{"formula": "Ag4Zn4Ga", "sg": "#139", "xc": "r2SCAN", "energy above hull (E_hull) [meV/atom]": 54, "atomization energy per atom [eV atom⁻¹]": 2.24, "Fermi-level density of states [per eV per atom]": 0.23, "γ_band [mJ/(mol K²)]": 4.95, "density ρ [g/cc]": 8.97}
{"formula": "Fe2NiB", "sg": "#82", "case": "+0.5% [001] uniaxial strain", "xc": "PBEsol+DMFT", "coefficient of the T-linear term in the electronic heat capacity [mJ/(mol K²)]": 68.56}
{"formula": "VRu2Ga", "sg": "#131", "xc": "PBEsol+DMFT", "coefficient of the T-linear term in the electronic heat capacity [mJ/(mol K²)]": 5.124}
{"formula": "Sc5RuPd4", "sg": "#123", "xc": "PBEsol+DMFT", "coefficient of the T-linear term in the electronic heat capacity [mJ/(mol K²)]": 12.45}
{"formula": "ZrCo2B2", "sg": "#11", "xc": "r2SCAN", "energy above hull (E_hull) [meV/atom]": 120, "atomization energy per atom [eV atom⁻¹]": 6.02, "Fermi-level density of states [per eV per atom]": 0.48, "γ_band [mJ/(mol K²)]": 5.60, "density ρ [g/cc]": 7.44}
{"formula": "ordered Mg0.5Hg0.5O", "sg": "#166", "xc": "r2SCAN, harmonic, at constant volume", "C_v (r2SCAN, harmonic, T = 298 K) [J/(mol K)]": 39.8}
{"formula": "SrNiCuSi", "sg": "#186", "xc": "r2SCAN", "energy above hull (E_hull) [meV/atom]": 3, "atomization energy per atom [eV atom⁻¹]": 4.17, "Fermi-level density of states [per eV per atom]": 0.40, "γ_band [mJ/(mol K²)]": 3.76, "density ρ [g/cc]": 5.23}
{"formula": "BaInBi2", "sg": "P4/mmm", "xc": "r2SCAN+rVV10", "energy above hull (E_hull) [meV/atom]": 88, "atomization energy per atom [eV atom⁻¹]": 3.05, "Fermi-level density of states [per eV per atom]": 0.41, "γ_band [mJ/(mol K²)]": 3.84, "density ρ [g/cc]": 8.54, "E_form (SOC) [eV atom⁻¹]": -0.591}
{"formula": "CaPdIn", "sg": "#62", "xc": "r2SCAN", "energy above hull (E_hull) [meV/atom]": 0.0, "atomization energy per atom [eV atom⁻¹]": 3.63, "Fermi-level density of states [per eV per atom]": 0.44, "γ_band [mJ/(mol K²)]": 3.09, "density ρ [g/cc]": 6.39}
{"formula": "Ag3Sn", "sg": "#221", "observed": "Ag3Sn (Pmmn): linear thermal expansion coefficient 21 10⁻⁶/K (298 to 333 K), standard entropy 187.5 J/(mol K) (298.15 K, solid-state EMF at 327-427 K)", "xc": "PET-OMAD-S (machine-learned potential)", "linear CTE α_avg (300 K) [×10⁻⁶ K⁻¹]": 17.87, "Grüneisen parameter at 300 K": 2.619, "Cp (300 K) [J/(mol K)]": 101.96, "entropy at 298.15 K [J/(mol K)]": 187.04}
{"formula": "Rh8GeSb2", "sg": "Immm", "xc": "r2SCAN", "energy above hull (E_hull) [meV/atom]": 67, "atomization energy per atom [eV atom⁻¹]": 5.04, "Fermi-level density of states [per eV per atom]": 0.35, "γ_band [mJ/(mol K²)]": 9.1, "density ρ [g/cc]": 11.05, "E_form (SOC) [eV atom⁻¹]": -0.260}
{"formula": "PdNi2", "sg": "#69", "xc": "PBEsol+DMFT", "coefficient of the T-linear term in the electronic heat capacity [mJ/(mol K²)]": 73.65}
{"formula": "Y3Mg2RhIr2Sn", "sg": "#38", "xc": "r2SCAN", "energy above hull (E_hull) [meV/atom]": 37, "atomization energy per atom [eV atom⁻¹]": 5.06, "Fermi-level density of states [per eV per atom]": 0.59, "γ_band [mJ/(mol K²)]": 12.51, "density ρ [g/cc]": 8.19, "E_form (SOC) [eV atom⁻¹]": -0.743}
{"formula": "BiMnRhO6", "sg": "#102", "xc": "r2SCAN+U", "energy above hull (E_hull) [meV/atom]": 114, "Fermi-level density of states [per eV per atom]": 0.47, "γ_band [mJ/(mol K²)]": 9.99, "density ρ [g/cc]": 7.52, "E_form (SOC) [eV atom⁻¹]": -1.217}
{"formula": "Ni5Pt", "sg": "#123", "xc": "r2SCAN", "energy above hull (E_hull) [meV/atom]": 62, "atomization energy per atom [eV atom⁻¹]": 4.82, "Fermi-level density of states [per eV per atom]": 1.30, "γ_band [mJ/(mol K²)]": 18.36, "density ρ [g/cc]": 11.77, "E_form (SOC) [eV atom⁻¹]": 0.004}
{"formula": "NdMnSbO", "sg": "#129", "xc": "r2SCAN", "vibrational entropy S_vib at T = 50 K [J/(mol K)]": 16.0, "vibrational entropy S_vib at T = 100 K [J/(mol K)]": 46.4, "vibrational entropy S_vib at T = 200 K [J/(mol K)]": 96.0, "vibrational entropy S_vib at T = 298 K [J/(mol K)]": 130.4, "vibrational entropy S_vib at T = 600 K [J/(mol K)]": 196.8, "vibrational entropy S_vib at T = 1000 K [J/(mol K)]": 246.8}
{"formula": "Zr3TaN4", "sg": "R-3m", "xc": "r2SCAN", "energy above hull (E_hull) [meV/atom]": 98, "atomization energy per atom [eV atom⁻¹]": 7.23, "Fermi-level density of states [per eV per atom]": 0.34, "γ_band [mJ/(mol K²)]": 6.48, "density ρ [g/cc]": 9.10, "E_form (SOC) [eV atom⁻¹]": -1.703}
{"formula": "Y3Mg3Ir2Ga", "sg": "P-62m", "xc": "r2SCAN", "energy above hull (E_hull) [meV/atom]": 59, "atomization energy per atom [eV atom⁻¹]": 4.45, "Fermi-level density of states [per eV per atom]": 0.48, "γ_band [mJ/(mol K²)]": 10.17, "density ρ [g/cc]": 6.96, "E_form (SOC) [eV atom⁻¹]": -0.599}
{"formula": "antiperovskite Mg3BiN", "xc": "r2SCAN, harmonic", "band-edge frequency ratio f_upper/f_lower of the first phononic bandgap calculated with r2SCAN (1 if no gap exists)": 1.26, "E_ZPE (r2SCAN) [meV/atom]": 44.7, "r²SCAN-calculated S_vib at 298 K [J/(mol K)]": 133.5}
{"formula": "TiIrBi", "sg": "#216", "xc": "r2SCAN", "lowest q = 0 optical phonon frequency ν_opt (minus sign if imaginary) [cm⁻¹]": 164.0, "linear CTE α_avg (300 K) [×10⁻⁶ K⁻¹]": 7.428, "Grüneisen parameter at 300 K": 1.775, "Cp (300 K) [J/(mol K)]": 71.73, "entropy at 298.15 K [J/(mol K)]": 106.23}
{"formula": "Ag4CdGe2S7", "sg": "#9", "xc": "r2SCAN", "isochoric molar heat capacity at 50 K [J/(mol K)]": 129, "isochoric molar heat capacity at 100 K [J/(mol K)]": 211, "isochoric molar heat capacity at 200 K [J/(mol K)]": 294, "isochoric molar heat capacity at 298 K [J/(mol K)]": 321, "isochoric molar heat capacity at 600 K [J/(mol K)]": 342, "isochoric molar heat capacity at 1000 K [J/(mol K)]": 346}
{"formula": "Ba4Ge2Bi5", "sg": "#10", "xc": "r2SCAN+rVV10", "energy above hull (E_hull) [meV/atom]": 56, "atomization energy per atom [eV atom⁻¹]": 3.49, "Fermi-level density of states [per eV per atom]": 0.43, "γ_band [mJ/(mol K²)]": 11.1, "density ρ [g/cc]": 7.40, "E_form (SOC) [eV atom⁻¹]": -0.793}
{"formula": "ZrIrSi", "sg": "#62", "xc": "PET-OMAD-S (machine-learned potential)", "lowest q = 0 optical phonon frequency ν_opt (minus sign if imaginary) [cm⁻¹]": 93.51, "linear CTE α_avg (300 K) [×10⁻⁶ K⁻¹]": 8.041, "Grüneisen parameter at 300 K": 1.948, "Cp (300 K) [J/(mol K)]": 68.70, "entropy at 298.15 K [J/(mol K)]": 88.83}
{"formula": "Mg8Rh2Pt", "sg": "#12", "xc": "r2SCAN", "energy above hull (E_hull) [meV/atom]": 35, "atomization energy per atom [eV atom⁻¹]": 3.18, "Fermi-level density of states [per eV per atom]": 0.32, "γ_band [mJ/(mol K²)]": 8.4, "density ρ [g/cc]": 5.15, "E_form (SOC) [eV atom⁻¹]": -0.424}
{"formula": "NbNi14Ge", "sg": "#123", "xc": "r2SCAN", "energy above hull (E_hull) [meV/atom]": 56, "atomization energy per atom [eV atom⁻¹]": 4.79, "Fermi-level density of states [per eV per atom]": 1.08, "γ_band [mJ/(mol K²)]": 40.6, "density ρ [g/cc]": 9.26}
{"formula": "Co2P", "sg": "#225", "observed": "Co2P (Pnma): density 7.55 g/cm³ (theoretical density)", "xc": "r2SCAN", "energy above hull (E_hull) [meV/atom]": 0.0, "atomization energy per atom [eV atom⁻¹]": 4.73, "Fermi-level density of states [per eV per atom]": 0.44, "γ_band [mJ/(mol K²)]": 3.15, "density ρ [g/cc]": 7.43}
{"formula": "glassy Si-Al-O-N (cation ratio Si:Al = 87:13, N/(N+O) = 0.22)", "xc": "r2SCAN+rVV10", "remark": "a learned potential made the glass", "vibrational contribution to the entropy at 300 K [k_B per atom]": 1.55, "E_ZPE [meV/atom]": 105}
{"formula": "ordered Ta0.75Nb0.25Mo", "sg": "#123", "xc": "r2SCAN", "energy above hull (E_hull) [meV/atom]": 3, "atomization energy per atom [eV atom⁻¹]": 6.78, "Fermi-level density of states [per eV per atom]": 0.57, "γ_band [mJ/(mol K²)]": 2.68, "density ρ [g/cc]": 12.72, "E_form (SOC) [eV atom⁻¹]": -0.184}
{"formula": "ScCo2NiC", "sg": "#123", "xc": "r2SCAN", "energy above hull (E_hull) [meV/atom]": 103, "atomization energy per atom [eV atom⁻¹]": 5.35, "Fermi-level density of states [per eV per atom]": 0.33, "γ_band [mJ/(mol K²)]": 3.95, "density ρ [g/cc]": 6.79}
{"formula": "CoFeAs", "sg": "F-43m", "xc": "PBEsol+DMFT", "coefficient of the T-linear term in the electronic heat capacity [mJ/(mol K²)]": 42.00}
{"formula": "MgPd2Ag2", "sg": "#12", "xc": "r2SCAN", "energy above hull (E_hull) [meV/atom]": 55, "atomization energy per atom [eV atom⁻¹]": 3.43, "Fermi-level density of states [per eV per atom]": 0.32, "γ_band [mJ/(mol K²)]": 3.70, "density ρ [g/cc]": 9.30}
{"formula": "amorphous Fe61Co16B12Si11", "xc": "r2SCAN", "remark": "a learned potential made the glass", "vibrational contribution to the entropy at 300 K [k_B per atom]": 3.09, "E_ZPE [meV/atom]": 46.5}